Calculated properties

tetragonal copper indium gallium telluride (Cu2InGaTe4) [#82]
functional: PBEsol
S-wave velocity of the polycrystalline material: 1.965 km/s
Debye temperature derived from elastic moduli: 214.9 K

rhombohedral sodium vanadium fluoride (NaVF6) [#148]
functional: r2SCAN
density ρ: 2.74 g/cc
formation energy with respect to competing phases: -100 meV per atom
crystal binding energy relative to isolated atoms: 4.41 eV per atom

rock-salt TlCl [Fm-3m]
functional: PBEsol
remark: without LO-TO splitting
maximum zone-center phonon frequency (no LO-TO splitting): 77 cm-1
experiment: TlCl (Pm-3m): zone-centre TO phonon 64 cm⁻¹ (far-infrared spectroscopy)

Fe3CrO6 [C2]
functional: HSE06
electronic band gap at the HSE06 level: 2.38 eV

trigonal magnesium iridium beryllium boride (Mg2Ir2BeB) [#153]
functional: r2SCAN
density ρ: 9.44 g/cc
crystal binding energy relative to isolated atoms: 5.07 eV per atom
density of states at the Fermi level: 0.44 per eV per atom

hexagonal vanadium nickel antimonide (VNiSb) [#194]
functional: r2SCAN
solar absorptance of a flat surface: 46 %
−Re(ε)/Im(ε) at a wavelength of 633 nm: 0.00
reflectivity R(λ = 633 nm): 48 %
T_vis (daylight, 10 nm thick film): 24 %
ΔR between polarizations at 633 nm: 4 points
imaginary part of the interband dielectric function averaged over 800–2500 nm: 31.1

Li2CoI2Cl2 [Cmmm]
functional: r2SCAN+rVV10
largest atom-resolved magnetic moment: 2.53 μ_B
magnetization: 0.00 T
FM stabilisation energy against the most favourable competing order: -11 meV per magnetic atom

monoclinic tantalum nickel beryllium silicide (Ta3Ni4Be3Si2) [#12]
functional: r2SCAN
E_form: -0.43 eV per atom

rock-salt SrSe
functional: PBEsol
E_form: -2.07 eV per atom
experiment: formation enthalpy -385.8 kJ/mol, or -1.999 eV/atom (298 K)

cubic KBH4 [#216]
functional: r2SCAN
V/N: 12.1 Å^3/atom
experiment: KBH4 (P42/nmc): volume 12.01 Å³/atom (diffraction)

Sr3Sc2O5Cl2 [I4/mmm]
functional: r2SCAN+rVV10
CBM effective mass: 0.84 mₑ

vacancy-ordered double perovskite Cs2TeBr6 [Fm-3m]
functional: PBE
computed E_g^dir: 2.34 eV

trigonal lead beryllium oxide (Pb3BeO4) [#147]
functional: HSE06
E_form: -1.47 eV per atom

orthorhombic Cs2BeSiO4 [#44]
functional: r2SCAN+rVV10
V/N: 17.7 Å^3/atom

triclinic magnesium aluminum hydride (MgAl2H8) [#1], non-spin-polarized
functional: vdW-DF-cx
density ρ: 1.29 g/cc
experiment: MgAl2H8 (P-3m1): density 1.1 g/cm³

NaZnAs [P4/nmm]
functional: r2SCAN
density ρ: 4.48 g/cc
formation energy with respect to competing phases: -94 meV per atom
crystal binding energy relative to isolated atoms: 2.35 eV per atom

monoclinic Zn4SSeTe2 [#6], P = 1.5 GPa
functional: PBE
V/N: 24.7 Å^3/atom

rhombohedral hafnium tin nitride (Hf2SnN3) [#166]
functional: r2SCAN+rVV10
width of the energy window where the principal components of Re ε differ in sign: 1.17 eV
CIELAB chroma C*_ab: 4
L* value: 59
a* (+ red, − green): -3
CIE b*: 2
smallest eigenvalue of the plasma frequency tensor: 0.92 eV

body-centered cubic V, biaxial ε_∥ = -0.5%, (001) plane
functional: r2SCAN
near-Fermi-level density of states (DOS, window half-width ≈ 0.2 eV): 1.654 states/eV per atom
Fermi velocity averaged over the Fermi surface: 4.152 10⁵ m/s
direction-averaged Drude plasma frequency: 8.247 eV
in-plane Drude plasma frequency: 8.273 eV
intraband plasma energy for polarisation parallel to the c axis: 8.194 eV
ρ_0λ averaged over transport directions: 3.506 10⁻¹⁶ Ω m²
experiment: unstrained V (Im-3m): plasma energy 5.29 eV (from infrared Drude fit, optical), plasma energy 4.92 eV (from infrared Drude fit, optical)

KLa2Cu2As3 [P63/mmc]
functional: r2SCAN
density ρ: 5.55 g/cc
crystal binding energy relative to isolated atoms: 4.16 eV per atom

ZnO, doped with 10^15 cm⁻³ Li, grown at 800 °C with anion share 1 and 10^−1 bar of hydrogen, annealed at 750 °C
functional: VASP (PBEsol with hybrid band edges)
remark: hydrogen from H2 or its compound with the anion, whichever gives it the lower chemical potential
Fermi energy ε_F at a temperature of 300 K: 0.481 eV
compensating charge density (log10 of the value in cm⁻³): 14.92
log10 concentration at the solubility limit (at./cm³): 20.05
supersaturation Δμ: -1.02 eV

tetragonal mercury zirconium fluoride (HgZrF6) [#98]
functional: r2SCAN
V/N: 12.5 Å^3/atom

Li4NiSbO6 [C2], double counting: following, kelvin: 600
functional: PBEsol+DMFT at 600 K with no U on the anions, paramagnetic
largest dynamically screened local magnetic moment along a single axis in the paramagnetic phase (DMFT): 0.9 μ_B
max. local √⟨m_z²⟩ (DMFT): 1.34 μ_B

rhombohedral potassium yttrium silver oxide (KY5Ag4O10) [#166]
functional: r2SCAN
total magnetic moment per atom: 0.00 μB/atom